According to OFR2, NbNi3 [P63/mmc] (remark: doubtful: it includes the strain energy of another functional's geometry) has a formation energy of -0.3 eV/atom. In the lab, NbNi3 (Pmmn) shows a formation enthalpy of -127.2 kJ/mol (powder, calorimetry).
At the r²SCAN level, a neutral missing manganese atom (v(Mn)) in hexagonal La4MnOSe6 [P6_3mc] (Mn-rich conditions) shows a unrelaxed formation energy of 3.09 eV and a change of net moment of 5 μB.
According to AMSET (on r2SCAN's bands), tetragonal BaCu2O2 [I4_1/amd] has a mobility of electrons in the photodiode of 32.2 cm²/(V s) and a mobility of holes in the photodiode of 3.9 cm²/(V s).
At the a dielectric-dependent hybrid + SOC level, K0.5Na0.5Nb0.5Sb0.5O3/CaSnO3 on BiAl0.25Sc0.75O3(001) shows a hole barrier from the first layer into the second of 0.318 eV, a calculated first layer's gap of 4.77 eV and a calculated second layer's gap of 4.93 eV.